Simulation summary

Within r2SCAN+D3(BJ), tungsten sulfide tetrachloride in P-1 (external pressure of 0.5 GPa) is found to have a volume of 24.9 Å³ per atom. As measured, WSCl4 (P-1) at ambient pressure has a volume of 26.27 Å³/atom (diffraction).